First-principles data

Formula & Symmetry & Case & measured & Theory & Remark & Result \\
\hline
Mn3AuN & Pm-3m & - & - & r2SCAN & - & normalized volume derivative of the magnetic moment, (V/M)(dM/dV) 0.56; B 148 GPa \\
TaNi9Ge2 & P4/mmm & - & - & r2SCAN & - & number of electrons in occupied 5d states per Ta atom 4.1; centroid of the occupied Ta 5d PDOS (E$_F$ = 0) -4.01 eV; number of electrons in occupied 3d states per Ni atom 8.9; centroid of the occupied Ni 3d PDOS (E$_F$ = 0) -2.38 eV; number of electrons in occupied 4s states per Ge atom 1.5; centroid of the occupied Ge 4s PDOS (E$_F$ = 0) -10.11 eV \\
ferroelectric orthorhombic hafnium oxide & - & F substitutional on O & - & HSE06 & - & total magnetic moment in charge state +1 0 μ_B; total magnetic moment in charge state -1 0 μ_B \\
Ba$_2$SrAs$_4$ & Fdd2, orthorhombic & - & - & r2SCAN & - & r2SCAN-calculated gap in the absence of spin-orbit effects 0.82 eV \\
ZrSnSb & P4/nmm, tetragonal & - & - & r2SCAN & - & centroid of the occupied Sb 5s PDOS (E$_F$ = 0) -9.06 eV; number of electrons in occupied 5p states per Sb atom 3.5; centroid of the occupied Sb 5p PDOS (E$_F$ = 0) -2.42 eV \\
Ca$_3$Pb$_4$Se$_7$ & R$\bar{3}$m, rhombohedral & - & - & r²SCAN+rVV10 & - & density 6.40 g/cc; energy above the convex hull of competing phases 23 meV/atom; cohesive energy of the solid 4.06 eV/atom \\
tetragonal Rb$_2$HgO$_2$(001) with a cubic BN(100) overlayer & - & - & - & r²SCAN+rVV10 & - & work of separation 0.71 J/m^2; shortest interfacial contact distance 1.40 Å; interfacial dipole shift 3.32 eV \\
kyanite (Al$_2$SiO$_5$) & - & -3.6% equibiaxial strain in (100) & unstrained Al2SiO5 (P-1): volume 9.14 Å³/atom (diffraction) & r2SCAN & - & volume per atom 9 Å³ per atom \\
Sc$_2$InS & R$\bar{3}$m, rhombohedral & - & - & r2SCAN & - & superconducting T$_c$ for a Coulomb pseudopotential of 0.10 0.11 K; superconducting T$_c$ for a Coulomb pseudopotential of 0.16 0.00 K \\
CaBiO$_3$ & R$\bar{3}$, rhombohedral & - & - & MVS & - & calculated band gap 1.2 eV \\
cadmium sulfide & P4$_2$/mnm, tetragonal & (100) surface, film thickness 10.6 Å & CdS (P63mc): surface ionisation energy 7.21 eV & PBEsol & - & surface ionization potential 6.0 eV \\
Mg$_4$RhSn$_2$ & Cmmm, orthorhombic & - & - & r2SCAN & - & nearest-neighbour Rh–Sn distance 2.84 Å; nearest-neighbour Mg–Sn distance 2.90 Å; nearest-neighbour Mg–Rh distance 2.91 Å \\
Co2Sb3Te & Pm & - & - & r2SCAN & - & number of electrons in occupied 3d states per Co atom 8.0; centroid of the occupied Co 3d PDOS (E$_F$ = 0) -1.64 eV; number of electrons in occupied 5s states per Sb atom 1.7; centroid of the occupied Sb 5s PDOS (E$_F$ = 0) -9.27 eV; number of electrons in occupied 5p states per Sb atom 3.3; centroid of the occupied Sb 5p PDOS (E$_F$ = 0) -3.14 eV \\
V$_3$Cu$_2$ & I4/mmm, tetragonal & - & - & vdW-DF3-opt1 & - & calculated band gap 0.0 eV \\
Ba2ZnIrO6 & Fm-3m & - & - & r2SCAN & - & total magnetic moment per atom 0.0 Bohr magnetons per atom \\
Ca$_2$LuS$_3$ & P$\bar{3}$m1, trigonal & - & - & r2SCAN & - & enthalpy of formation -2.3 eV/atom \\
Sn2PAs & R3m & - & - & PBEsol & doubtful & static relative permittivity 12 \\
LaMgCuP$_2$ & P3m1, trigonal & - & - & r²SCAN + spin-orbit coupling & The undoped crystal's own electrons and holes change the coefficient by 10 μV/K or more up to 10¹⁸ per cm³ at 600 K and up to 10¹⁹ at 900 K, and the second set's often at heavier doping and lower temperature too. Those values hang on the gap, and on giving electrons and holes the same relaxation time. r2SCAN usually makes a gap too narrow. HSE06 gives these bands a gap of 1.03 eV & intrinsic σ/τ at 600 K 0.0097 ×10¹⁸ per Ω m s; intrinsic σ/τ at 900 K 0.18 ×10¹⁸ per Ω m s \\
lead diselenide & P$\bar{3}$m1, trigonal & - & - & r²SCAN+rVV10 & - & volume per atom 26 Å³ per atom \\
monoclinic Nb$_2$O$_5$(100)/foordite SnNb$_2$O$_6$(100) heterojunction & - & - & - & r²SCAN+rVV10 with HSE06 band edges & - & valence band offset (Nb$_2$O$_5$ relative to SnNb$_2$O$_6$) -2.79 eV; conduction band offset (Nb$_2$O$_5$ relative to SnNb$_2$O$_6$) -1.16 eV \\
Li3Nb7O19 & P63/m & - & - & r²SCAN shifted to the HSE06 gap & - & direct absorption onset at α = 1 μm⁻¹ 3.99 eV; calculated E$_{onset}$ − E$_g$ 0.40 eV; direct absorption onset at α = 10 μm⁻¹ 4.38 eV; linear absorption coefficient (direct transitions, 589 nm) 0.00 per μm; limiting efficiency of a 0.5-micrometre-thick solar cell based on the direct absorption spectrum 0.1 % \\
Ag2HgGeSe4 & I-42m & - & - & HSE06 & - & calculated band gap 0.5 eV \\
Th$_2$Zr$_2$Ir & I4/mmm, tetragonal & (103) surface & - & r2SCAN & - & WF 3.2 eV \\
VMnFe$_4$ & F$\bar{4}$3m, cubic & in the unit cell of VMoFe$_4$ & - & PBEsol+DMFT & - & largest lasting magnetic moment of any d shell in the paramagnetic regime 3.523 μ_B; largest equal-time local magnetic moment of any d shell 3.695 μ_B \\